Computed values

ZrS3 (zirconium sulfide) (#63), (170) surface plane, S-terminated, with S, Zr, S, S, S, S, Zr, S and Zr beneath, from the bulk band edges by HSE06 => surface ionization energy 6.35 eV
MgAl2Se4 (magnesium aluminum selenide) (#111) by PET-MAD-S 1.6+D3(BJ) (machine-learned potential) => elastic constant C44 29.01 GPa, Poisson's ratio (Hill average) 0.276
Ca2Os3O8 (calcium osmium oxide) (#8) by r²SCANh => net magnetic moment 0.00 μB/atom
C4H2Cl2N4O2 (#15), C vacancy defect, site 8f at 0.11 0.43 0.12 by r²SCAN+rVV10 with HSE06 band edges => unpaired electrons (charge +1) 1, unpaired electrons (charge 0) 0.00, unpaired electrons (charge -1) 1, unpaired electrons (charge -2) 0.00
EuFe6O34P8Rb7 (#2) by r²SCAN+U shifted to the HSE06 gap => refractive index at 589 nm (at 45° from b) 1.67, refractive index at 589 nm (at 58° from a) 1.68, refractive index at 589 nm (at 37° from a) 1.71
Ni2Sc2O7 (nickel scandium oxide) (#227) by r²SCAN+U => elastic constant (C11) 419 GPa, elastic constant (C12) 139 GPa, elastic constant (C44) 138 GPa
Ca2BiSbO6 (R3) by r²SCAN => r2SCAN gap without the coupling 2.99 eV
LiBaB9O15 (R-3c) by rev-vdW-DF2 => volume 11.6 Å³/atom; vs measured: volume 11.43 Å³/atom (diffraction)